Cu2NiTeO6 in I212121 was studied in r2SCAN+U, where its net magnetic moment μ equals 0.1 μB per atom. ZrSc3Li3S8 in R-3m was studied in r²SCAN, where its calculated band gap equals 1.6 eV. Ba2GdFeO6 in Fm-3m was studied in HSE06, where its calculated min. direct gap equals 1.87 eV. Within r2SCAN+U, SrV2P4O14 in P-1 is found to have a stiffness coefficient c45 of 10.4 GPa, a stiffness coefficient c46 of 9.6 GPa and a stiffness coefficient c56 of 12.3 GPa. ZnEu in Pm-3m was studied in r²SCAN, where its minimum europium–zinc bond distance d_min equals 3.22 Å. Within HSE06, Rb2RhI6O18 in R-3 is found to have a max. abs. magnetic moment per Rh atom (within atomic spheres) of 0.59 μB. Within PBEsol, a neutral oxygen monovacancy (V_O) in Mn3O4 in I4_1/a (28 atoms per supercell) is found to have a net spin magnetic moment per cell of 11.98 μB and a maximum local spin moment of 3.634 μB. Ba2HOI in C2/m was studied in r2SCAN+rVV10, where its calculated min. direct gap equals 3.65 eV and its calculated band gap in the presence of spin-orbit coupling equals 3.23 eV. Sr2Sb2Te in I4/mmm was studied in r2SCAN+rVV10, where its unscreened intraband plasma energy equals 5.17 eV, its minimum unscreened plasma energy over polarizations equals 0.39 eV, its lowest plasmon energy equals 12.92 eV, its −ε_1/ε_2 at 633 nm equals 0.47 and its solar absorptance of an opaque sample equals 45 %. Within r²SCAN, Ba2Cu6GaSi in R-3m is found to have a modulus of elasticity in shear of 25.6 GPa, a modulus of elasticity in tension of 68.7 GPa, a Poisson's ratio ν of 0.34, a calculated density of 6.46 g/cm^3, a B of 71.5 GPa and an elastic anisotropy (universal index) of 0.96. Within MACE-MPA-0+D3(BJ) (machine-learned potential), BiRb6AsS8 in P-43m is found to have a V/N of 32 Å^3/atom. Within HSE06, ZrHfSr2O6 in I4/m is found to have a heat of formation of -3.5 eV/atom. Within r2SCAN+U, NiN2O6 in Pa-3 is found to have a V/N of 11 Å^3/atom. In experiments on it, the volume is 10.85 Å³/atom (diffraction). Within r²SCAN, ZnMg2Ca5 in Pbam is found to have an interband ε_2 at 0.5 eV of 108, an interband ε_2 at 0.75 eV of 49, an interband ε_2 at 1 eV of 23, an interband ε_2 at 1.25 eV of 13, an interband ε_2 at 1.5 eV of 9.0 and an interband ε_2 at 2 eV of 5.8. Within r²SCAN, Mo3Bi2O12 in C2/c is found to have a minimum molybdenum–oxygen bond distance d_min of 1.72 Å and a minimum bismuth–oxygen bond distance d_min of 2.33 Å. AlInMgS4 in Imma was studied in r²SCAN, where its Pugh's ductility index (B/G) equals 2.08, its v_l equals 6.31 km s⁻¹, its speed of sound (transverse waves) equals 3.41 km s⁻¹, its average sound velocity equals 3.81 km s⁻¹, its Debye temperature θ_D equals 415 K and its minimal lattice thermal conductivity (k_min) equals 0.98 W/(m K).